DFT results

Crystal & Space group & Case & experimental value & Functional & Remark & Calculated VBM–CBM gap [eV] \\
\hline
TlOCl & P4/nmm, No. 129 & - & - & r²SCAN+rVV10 & - & 0.00 \\
perovskite KZnF3 & Pm-3m, No. 221 & - & - & PBE0@PBE & - & 7.20 \\
FeNiB2 & Amm2, No. 38 & +1% axial strain in the [010] direction & - & r2SCAN & - & 0.00 \\
VIrSi & P-62m, No. 189 & - & - & PBE & - & 0.00 \\
Y2PdSb2 & P63mc, No. 186 & - & - & HSE06 & - & 0.00 \\
LiAuSe & Cmme, No. 67 & - & - & HSE06 & - & 2.43 \\
MgZnO2 & P3m1, No. 156 & - & MgZnO2 (alloy, P63mc): band gap 4.5 eV (film) & GW (G0W0@PBE) & - & 3.42 \\
β-PbF2 & - & - & band gap 5.0 eV (cubic) & GW (G0W0@PBE) & - & 6.23 \\
wurtzite ZnTe & - & - & ZnTe (P63mc): band gap 2.3 eV (nanostructure, micro-photoluminescence of single nanowires at room temperature) & HSE06 & - & 2.26 \\
half-Heusler ScPtSb & F-43m & - & - & PBEsol+SOC & - & 0.52 \\
double perovskite Ba2InTaO6 & - & - & - & GW (G0W0@r²SCAN) & - & 6.38 \\
NaNbCl6 & C2, No. 5 & - & - & HSE06 & - & 3.30 \\
NaAgHgO2 & I4mm, No. 107 & at 5 gigapascals & - & PBE & - & 0.00 \\
Cs2AgSbCl6 double perovskite & Fm-3m & - & - & HSE06@PBE & - & 2.28 \\
CdBr2 & P-3m1 & - & CdBr2 (R-3m): band gap 4.5 eV & HSEsol & - & 4.11 \\
rutile GeO2 & P42/mnm & -3.6% biaxial strain in the (001) plane, other dimensions held & unstrained GeO2 (rutile, P42/mnm): band gap 4.68 eV & PBE+D3(BJ) & - & 2.25 \\
AuAg2In & P3m1, No. 156 & - & - & r2SCAN & - & 0.00 \\
3C-SiC & F-43m & +1% biaxial strain in the (001) plane & unstrained SiC (beta, F-43m): band gap 2.4 eV & GW (G0W0@PBE) & - & 2.04 \\
ZnGa2Se4 & C2/m, No. 12 & - & ZnGa2Se4 (phase not stated): band gap 2.2 eV (298 K, approximate value) & HSE06+D3 & - & 1.81 \\
cubic GaP & - & (111) plane strained biaxially by -3% & GaP (F-43m): band gap 2.25 eV (p-type) & GW (G0W0@PBEsol) & - & 1.74 \\
PtSnBr6 & R3, No. 146 & - & - & HSE06 & - & 1.50 \\
RaPtO2 & Cmcm, No. 63 & - & - & HSE06 & - & 3.21 \\
EuMn2GeSi & I4mm, No. 107 & - & - & r2SCAN & - & 0.00 \\
wurtzite GaN & - & at 8 gigapascals & GaN (2H, P63mc) at ambient pressure: band gap 3.4 eV & PBE0@PBE & - & 4.19 \\
MnCoAs4 & P2/m & -2% biaxial strain in the (001) plane & - & LDA & - & 0.00 \\
Y2Ti2O3S3 & P-4m2 & at 2.5 GPa & - & LDA & - & 0.00 \\
HSi2O3Cl & R3m, No. 160 & - & - & optB86b-vdW & - & 6.02 \\
InBN2 & P-4m2, No. 115 & (001) plane strained biaxially by -1% & - & GW (G0W0@PBEsol) & - & 1.63 \\
CaMg2As2 & P-3m1, No. 164 & at 4 gigapascals & - & HSE06@PBE & - & 1.82 \\
stannite Cu2ZnGeSe4 & - & - & Cu2ZnGeSe4 (I-4): band gap 1.38 eV (powder, diffuse reflectance) & r2SCAN & doubtful: so small a gap may close between the k-points & 0.07 \\
Zn4Te3S & P-43m, No. 215 & - & - & WC & - & 1.11 \\
SrIrAs & P213, No. 198 & - & - & HSE06 & - & 0.00 \\